formula & symmetry & system & observed & theory & theoretical band gap [eV] \\
\hline
6H-zinc sulfide(10-10) & P63mc & 11.1 Å thin film & bulk ZnS (6H, P63mc): band gap = 3.84 eV & DFT-LDA & 0.8 \\
Co7Ni & P63/mmc & - & - & DFT (r2SCAN) & 0.0 \\
Ba2ScWO6 & R-3m & - & - & r2SCAN+U & 0.8 \\
ordered Cs0.5K0.5Sn & C2/c & - & - & hybrid DFT (HSE06) & 1.1 \\
cubic perovskite cesium lead fluoride & - & - & - & DD-RSH-CAM with spin-orbit coupling & 4.6 \\
Rb2LiVO4 & Cmc21 & - & band gap = 3.8 eV (orthorhombic Cmc21, powder, UV-vis-NIR diffuse reflectance) & hybrid DFT (HSE06) & 5.6 \\
BaCuGe & P63/mmc & - & - & r2SCAN+rVV10 & 0.0 \\
LaLu2Rh & P4/mmm & - & - & DFT (r2SCAN) & 0.0 \\
TlO4Cl & F-43m & - & - & rSCAN & 5.3 \\
ZrSnS4 & P-3m1 & - & - & hybrid DFT (HSE06) & 1.8 \\
AlBAs2 & R3m & - & - & B3LYP & 1.7 \\
aluminum antimonide & P4/mmm & - & AlSb (phase not stated): band gap = 1.6 eV (indirect, approximate absorption edge, optical absorption) & DFT (PBEsol) & 0.0 \\
boron nitride & F-43m & - & band gap = 6.4 eV (zincblende, 300 K) & GW (G0W0 from PBE) & 6.1 \\
LuB3O6 & R3 & - & - & DFT (r2SCAN) & 5.9 \\
CeNiP & P63/mmc & - & - & DFT (r2SCAN) & 0.0 \\
vacancy-ordered double perovskite cesium tellurium iodide & - & - & optical gap = 1.59 eV (UV-vis reflectance) & HSEsol & 2.0 \\
lithium borohydride & Cc & - & - & hybrid DFT (HSE06) & 7.9 \\
chromium gallium carbide MAX phase & P63/mmc & -3% [1-100] uniaxial strain & unstrained Cr2GaC (Cr2AlC type, P63/mmc): band gap = 0 eV (a metal, no gap) & DFT (PBEsol) & 0.0 \\
BaAuF7 & P-1 & - & - & DFT (r2SCAN) & 1.8 \\
CdI2-type tin diselenide & - & - & band gap = 1.0 eV & DD-r2SCANH with spin-orbit coupling & 1.2 \\
LiBeP & P-6m2 & - & - & hybrid DFT (HSE06) & 0.0 \\
LiIrIn2 & Cmcm & - & - & DFT (r2SCAN) & 0.0 \\
MgAlPSe & Pmn21 & - & - & r2SCANh & 3.3 \\
silver tungstate & P1 & - & Ag2WO4 (β): optical gap = 2.93 eV (powder, UV-vis diffuse reflectance) & DFT (r2SCAN) & 1.9 \\
L12 Pt3Zn & Pm-3m & - & - & PW91 & 0.0 \\
SrB4O7 & Pmn21 & - & optical gap = 10.33 eV (orthorhombic Pmn21, optical absorption edge) & DFT (r2SCAN) & 8.0 \\
ordered Mg0.4Zn0.6S(11-20) & R3m & 5.8 Å thin film & - & DFT (PBEsol) & 2.8 \\
ordered Ge2.5Si0.5N4 & F-43m & biaxially strained by -3% in the (001) plane, cell otherwise fixed & - & DFT (PBEsol) & 1.8 \\
Sr6N3Br2F & P-3m1 & - & - & hybrid DFT (HSE06) & 2.7 \\
Cr12CdHgGe2 & Fm-3 & - & - & hybrid DFT (HSE06) & 0.0 \\
YPtBi & F-43m & - & - & hybrid DFT (HSE06) & 0.0 \\
Zn4SiTe6 & P-421m & - & - & hybrid DFT (HSE06) & 2.0 \\